Simulation summary

GGA-PBE predicts that cubic metallic lithium (Li) (Im-3m) has an αV/3 (300 K) of 38.77 ×10⁻⁶ K⁻¹, a Grüneisen parameter at 300 K of 0.864, a Cp(300 K) of 23.67 J/(mol K) and an entropy at 298.15 K of 27.56 J/(mol K). In the lab, it shows a linear thermal expansion coefficient of 46.6 10⁻⁶/K (bcc), a Grüneisen parameter of 0.95 (295 K, from measured thermal expansion and compressibility), a heat capacity of 23.64 J/(mol K) (bcc (A2), 298 K) and a standard entropy of 29.12 J/(mol K) (298.15 K).
a learned potential, harmonic, at constant volume, on a structure that the potential relaxed and DFT didn't gives cubic MgNaBO3 (P2_13) (element: Na) a harmonic phonon heat capacity at 298 K calculated with a machine-learned potential of 100.2 J/(mol K).
GGA-PBEsol predicts that AlB2-type hafnium diboride (HfB2) (P6/mmm) (at a pressure of 10 GPa) has an entropy at 298.15 K of 39.54 J/(mol K). Experimentally, HfB2 (hexagonal, P6/mmm) at ambient pressure has a standard entropy of 42.9 J/(mol K) (298 K).
a learned potential, quasi-harmonic to first order, at constant pressure, on a structure that the potential relaxed and DFT didn't predicts that orthorhombic Co2Fe3B4 (Immm) has a Cp at 300 K (MLIP) of 169.2 J/(mol K).
PBEsol, harmonic gives rhombohedral AlCmO3 (R-3c) a PBEsol first phonon gap edge ratio (upper/lower, 1 if gapless) of 1, a ZPE (PBEsol) of 68.0 meV atom⁻¹, a vibrational entropy at 298 K (PBEsol) of 2.39 k_B per atom and a constant-volume heat capacity at 298 K (PBEsol, harmonic approximation) of 2.26 k_B per atom.
PBEsol+DMFT at 600 K predicts that trigonal FeLuI (P-3m1) (double counting: following, kelvin: 600) has a proportion of states on the magnetic ions at the poorer edge of the DMFT band gap, defined as 0 if the gap is absent or set by a broad band of 0.0 % and an electronic heat capacity coefficient by DMFT of 12.3 mJ/(mol K²).
PET-OMAD-S (machine-learned potential) predicts that SrLiP (P63/mmc) has a lowest q = 0 optical phonon frequency ν_opt (minus sign if imaginary) of 92.06 cm⁻¹, an αV/3 (300 K) of 13.55 ×10⁻⁶ K⁻¹, a CTE perpendicular to c at 300 K of 24.67 ×10⁻⁶ K⁻¹, a linear expansion coefficient α∥c at 300 K of -8.694 ×10⁻⁶ K⁻¹, a Grüneisen parameter at 300 K of 1.030 and a Cp(300 K) of 67.98 J/(mol K).
a learned potential, harmonic, on a structure that the potential relaxed and DFT didn't predicts that hexagonal Be3SrO4 (P-62c) has a MLIP ratio of the top to the bottom of the first phonon gap (1 if gapless) of 1, a zero-point energy from a machine-learned potential of 99.5 meV atom⁻¹ and a S_vib (298 K, MLIP) of 104.8 J/(mol K).